Simulation summary

Q: What does r2SCAN+U shifted to the HSE06 gap give for RbMgMoF₆ [Imma]?
A: The refractive index at 589 nm (along a) is 1.49, the refractive index at 589 nm (along b) is 1.48 and the refractive index at 589 nm (along c) is 1.48.

Task: estimate the r²SCAN result for Mg₄IrCu [I422].
Answer: electron phonon coupling lambda 0.12, three lowest branches share of lambda 39 %, superconducting temperature 0.00 K, superconducting temperature anisotropic 0.00 K, Sommerfeld coefficient with phonon enhancement 2.8 mJ/(K² mol of formula units) and states of both spins at Fermi level 0.18 per eV per atom

Q: What does HSE06 give for Ti₂GaC [R3m] (remark: without LO-TO splitting)?
A: The top optical phonon is 674 cm⁻¹.

Task: estimate the r2SCAN shifted to the HSE06 gap result for YZnAsO [R-3m].
Answer: refractive index at long wavelengths 2.87, electronic permittivity 8.22, refractive index at 589 nm 3.16, birefringence at long wavelengths 0.066, birefringence at 589 nm 0.057 and onset of direct absorption at 1 per μm 2.59 eV

Q: What does r²SCAN give for ZnS [P3m1] (at 600 K)?
A: The median free path (heat carriers) is 130 nm, the median speed (heat carriers) is 2.8 km/s and the median lifetime (heat carriers) is 45 ps.

Task: estimate the r2SCAN+rVV10 result for AgBiS2 [R-3m] (remark: has imaginary modes).
Answer: most imaginary phonon frequency -23 cm-1, highest phonon frequency 375 cm-1 and highest longitudinal phonon frequency at gamma 372 cm-1

Q: What does r2SCAN+rVV10 give for WMoTeSe₃ [P-6m2] (at 300 K)?
A: The cubic forces at classical thermal displacements percent of harmonic is 13, the four phonon percent of heat carrying phonons scattering is 2 and the tunnelling percent of conductivity is 0.00.

Task: estimate the r2SCAN+rVV10 result for Ag₃PdBr₆Cl₂ [C2/m].
Answer: mean Bader charge (Ag) 0.65 e, mean Bader charge (Pd) 0.69 e, mean Bader charge (Br) -0.26 e and mean Bader charge (Cl) -0.53 e

Q: What does r²SCAN give for Cs₂EuF₆ [P-3m1]?
A: The magnetisation is 0.32 T.

Q: What does r²SCAN give for the random-alloy phase of Ir₀.₅Rh₀.₅Ge [Pnma]?
A: The volume is 15.4 Å³ per atom.

Task: estimate the r²SCAN result for an atomically thin sheet of zirconium chloronitride.
Answer: electron affinity 4.53 eV

Task: estimate the r²SCAN result for CaZnGa₆ [P4/mmm].
Answer: volume 19.1 Å³ per atom

Q: What does r²SCAN give for SrAuSn₃ [Cmmm]?
A: The electrons per atom (filled shells, Au 5d) is 9.6, the band centre from the Fermi level (filled shells, Au 5d) is -5.53 eV, the electrons per atom (filled shells, Sn 5s) is 1.5, the band centre from the Fermi level (filled shells, Sn 5s) is -7.63 eV, the electrons per atom (filled shells, Sn 5p) is 2.9 and the band centre from the Fermi level (filled shells, Sn 5p) is -3.08 eV.

Task: estimate the r2SCAN+U result for bismuth nickel manganese oxide [C2/c] (remark: without LO-TO splitting).
Answer: top optical phonon 639 cm⁻¹

Task: estimate the G₀W₀@r2SCAN result for actinium phosphide [Fm-3m] (start: r²SCAN).
Answer: least direct gap by G0W0 from r2SCAN 0.76 eV and excess of the least direct gap over the band gap by G0W0 from r2SCAN 0.15 eV

Q: What does r²SCAN give for Ba₃SrBi₂O₉ [P-3m1]?
A: The mean electron mass is 0.27 electron masses.

Q: What does PBEsol give for Va_C⁰ in anti-CdI2-type CTa₂ (27-atom cell)?
A: The density of states within about 0.4 eV of the Fermi level is 0.410 states/eV per atom.

Task: estimate the HSE06+SOC result for electrons in SrCuScSe2S [Cmcm].
Answer: Seebeck coefficient at 300 K (doping 1e+18 per cm³) -428 μV/K, Seebeck coefficient at 300 K (doping 1e+19 per cm³) -236 μV/K, Seebeck coefficient at 300 K (doping 1e+20 per cm³) -83 μV/K and Seebeck coefficient at 300 K (doping 1e+21 per cm³) -25 μV/K

Task: estimate the r²SCAN result for a (100) slab of Gd2S3-type scandium(III) oxide (8.4 Å film).
Answer: surface ionization energy 6.74 eV

Q: What does r²SCAN give for Sc₂MgHf₂ [P-3m1]?
A: The mean Bader charge (Sc) is 0.86 e, the mean Bader charge (Mg) is -0.55 e and the mean Bader charge (Hf) is -0.53 e.

Q: What does optB86b-vdW give for Cu₃RuS₈ [R-3]?
A: The energy of formation is -0.32 eV per atom.

Q: What does HSE06 give for C6H4Cu2N2S2 [Ama2]?
A: The electronic permittivity is 3.89, the refractive index is 1.97, the birefringence is 0.467, the reflectance below the gap is 0.107 and the electronic polarisability is 22.7 Å³ per formula unit.

Task: estimate the r2SCAN+rVV10 shifted to the HSE06 gap result for Na₂YScTe₄ [P2/m].
Answer: calculated onset above band gap 0.66 eV, onset of direct absorption at 10 per μm 2.47 eV, direct absorption at 589 nm 0.52 per μm and efficiency of an ideal solar cell 0.5 μm thick by direct absorption 15.3 %

Q: What does r²SCAN give for Y₂Mg₅ [Ibam]?
A: The colour CIELAB (L*) is 84, the colour CIELAB (a*) is 1, the colour CIELAB (b*) is 12 and the colour CIELAB (C*) is 12.

Q: What does PBEsol give for CrRu₃ [P6₃/mmc]?
A: The density is 11.47 g/cm³, the energy above competing phases is 14 meV/atom and the states at Fermi level is 1.06 per eV per atom.

Q: What does r²SCAN give for ScCuAu4 [P4/mmm]?
A: The volume is 17.1 Å³ per atom.

Q: What does r²SCAN give for Ta₅Nb₆W [Immm]?
A: The states at the Fermi level per eV per atom of its element (Ta 5d) is 1.07, the states at the Fermi level per eV per atom of its element (Nb 4d) is 1.05 and the states at the Fermi level per eV per atom of its element (W 5d) is 0.65.

Q: What does r²SCAN give for NbPd₆Ga [P4/mmm]?
A: The colour CIELAB (L*) is 84, the colour CIELAB (a*) is -5, the colour CIELAB (b*) is 0.00 and the colour CIELAB (C*) is 5.

Task: estimate the PBEsol+D3(BJ) result for KAlSe2 [I4/mcm].
Answer: hole mass (harmonic mean over directions) 0.736 m_e

In experiments on SiC (β, cubic, F-43m), the formation enthalpy is -65.3 kJ/mol (298 K).
Q: What does r²SCAN give for 14H-SiC [P3m1]?
A: The energy of formation is -0.30 eV per atom.

Q: What does r²SCAN give for Va_Ti⁰ in MgTi₃N₄ [Cmmm] (site 4f at 0.25 0.25 0.5, Ti-rich)?
A: The unrelaxed formation energy is 5.51 eV and the change of net moment is 0.0 μB.

Measurements on ZrCu2In (Fm-3m) find a volume of 16.15 Å³/atom (diffraction).
Q: What does PBEsol give for ZrCu₂In [Fm-3m]?
A: The volume is 15.9 Å³ per atom.